cubic Cs2AgBiBr6 (No. 225), biaxially strained by -2.4% in the (001) plane by DFT-PBEsol -> calculated smallest valence-to-conduction band gap at the same k-point 2.175 eV [measured: Cs2AgBiBr6 (Fm-3m): smallest direct gap = 2.5 eV (film, optical absorption)]
tetragonal W2Al3 (No. 139) by WC -> density of electronic states g(E) within roughly 0.2 eV on either side of the Fermi level 0.476 states/eV per atom
Li2MgSiSe4 (I-4) by DFT-r2SCAN -> calculated VBM–CBM gap 3.33 eV
tetragonal HgPtF4 (No. 140) by DFT-r2SCAN -> crystallographic density D_x 9.24 g/cm³, decomposition energy ΔE_d (compound minus competing phases) 95 meV atom⁻¹, energy of cohesion 2.98 eV atom⁻¹
hexagonal K2Mg3AgSb3 (No. 174) by DFT-r2SCAN -> E_form -0.57 eV atom⁻¹
tetragonal KClF4 (No. 140), start: r²SCAN by GW (G0W0@r2SCAN) -> calculated VBM–CBM gap 8.01 eV
orthorhombic Sn2Se3 (No. 62) by DFT-PBE -> atomic volume 28.8 A^3/atom
tetragonal Li2Ca4Si2O9 (No. 121) by DFT-r2SCAN -> decomposition energy ΔE_d (compound minus competing phases) 50 meV atom⁻¹
cubic YbYIr4 (No. 216) by DFT-r2SCAN -> crystallographic density D_x 16.11 g/cm³, decomposition energy ΔE_d (compound minus competing phases) -9 meV atom⁻¹, energy of cohesion 6.58 eV atom⁻¹, Fermi-level density of states 1.41 per eV per atom
orthorhombic BeB3 (No. 46) by DFT-r2SCAN -> crystallographic density D_x 2.06 g/cm³, decomposition energy ΔE_d (compound minus competing phases) 269 meV atom⁻¹, energy of cohesion 5.42 eV atom⁻¹, Fermi-level density of states 0.12 per eV per atom
Ca4AgSi4 (Immm) by DFT-r2SCAN -> maximum local magnetic moment 0.03 Bohr magnetons, volume magnetization μ_0M 0.02 T, absolute spin polarisation at the Fermi level 11 %
Mn5ZrSi8O24 (C222) by r2SCAN+U+rVV10 -> crystallographic density D_x 3.98 g/cm³, decomposition energy ΔE_d (compound minus competing phases) 40 meV atom⁻¹
L12 YIn3, biaxially strained by -4.5% in the (001) plane by PET-OMat-S (machine-learned potential) -> strain energy E_s 24.90 meV atom⁻¹, average of the two in-plane principal stresses (tension taken as positive) -4.220 GPa
2H-LiTaS2 (No. 194) by BEEF-vdW -> atomic volume 15.8 A^3/atom
orthorhombic Sc3RhC4 (No. 71) by r2SCAN+rVV10 -> atomic volume 11.5 A^3/atom [measured: Sc3RhC4 (C2/m): volume = 11.55 Å³/atom (diffraction)]
Ca2MgNi3N3 (P42/mmc) by DFT-PBEsol -> atomic volume 13.4 A^3/atom